When AlGaP2 [P-4m2, No. 115] (+1% biaxial strain in the (001) plane) is calculated with DFT (r2SCAN), the volume is 20.6 Å³/atom.
Measurements on CuHgIS (Pna21) find a volume of 26.18 Å³/atom (diffraction). When CuHgIS [Pmc2_1, No. 26] is calculated with r2SCAN+D4, the volume is 25.8 Å³/atom.
We ran DFT (r2SCAN) on NaBaTl7 [P-6m2] and found that its volume is 30.8 Å³/atom.
We ran DFT (r2SCAN) on Al2B2CaO7 [P-6, No. 174] and found that its volume is 13.1 Å³/atom.
We ran DFT (r2SCAN) on B2Co4Hf2NbRh [P4/mbm, No. 127] and found that its volume is 12.5 Å³/atom.
When CsO7P2Sc [R3m, No. 160] is calculated with DFT (r2SCAN), the volume is 15.3 Å³/atom.
When C3Hf2Ti [Immm, No. 71] is calculated with DFT (PBEsol), the volume is 11.5 Å³/atom.
In the lab, SnO2 (P42/mnm) shows a volume of 11.92 Å³/atom (diffraction). We ran rigid-ion Morse (force field) on rutile SnO2 [P42/mnm] and found that its volume is 12.0 Å³/atom.
We ran DFT (LDA) on ZrVGe2 [P4/mmm] and found that its volume is 17.4 Å³/atom.
When Cl4CsW [P4/mmm, No. 123] is calculated with r2SCAN+U+rVV10, the volume is 31.9 Å³/atom.
We ran r2SCAN+rVV10 on O5STe [Cc, No. 9] and found that its volume is 13.6 Å³/atom.
We ran DFT (r2SCAN) on Heusler InMgNi2 [Fm-3m, No. 225] and found that its volume is 14.3 Å³/atom.
We ran DFT (r2SCAN) on TlNdS2 [R-3m] and found that its volume is 28.2 Å³/atom.
In experiments on C2Ca (P-1) at ambient pressure, the volume is 16.32 Å³/atom (diffraction). When C2Ca-I (at 15 GPa) is calculated with RPBE, the volume is 13.8 Å³/atom.
Experimentally, unstrained CY2 (R-3m) has a volume of 22.71 Å³/atom (diffraction). When CY2 [R-3m, No. 166] (-3% biaxial strain in the (0001) plane) is calculated with DFT (r2SCAN), the volume is 22.0 Å³/atom.
In the lab, B2Sc (P6/mmm) at ambient pressure shows a volume of 10.08 Å³/atom (diffraction). When AlB2-type B2Sc [P6/mmm, No. 191] (at 20 GPa) is calculated with PET-OMAD-S (machine-learned potential), the volume is 8.9 Å³/atom.
We ran DFT (PBE) on Ir2MoSi2Zr [Pmc2_1, No. 26] (at 4 GPa) and found that its volume is 15.1 Å³/atom.
When FeLu2MnO6 [P2_1/c, No. 14] is calculated with r2SCAN+U, the volume is 10.9 Å³/atom.
We ran r2SCAN+rVV10 on BiFS [Pnma, No. 62] and found that its volume is 18.9 Å³/atom.
We ran DFT (r2SCAN) on AlRu2Ti [P4/mmm, No. 123] and found that its volume is 13.8 Å³/atom.
When CsCl-type CuY is calculated with DFT (PBEsol), the volume is 20.1 Å³/atom.
Experiment gives Zn2Zr (Fd-3m) a volume of 16.86 Å³/atom (diffraction). We ran DFT (r2SCAN) on C15 Zn2Zr [Fd-3m, No. 227] and found that its volume is 16.5 Å³/atom.
When CuLiZn2 [P4/mmm, No. 123] is calculated with DFT (r2SCAN), the volume is 13.1 Å³/atom.
When BrInSeSn [Pmn2_1, No. 31] is calculated with vdW-DF3-opt2, the volume is 29.1 Å³/atom.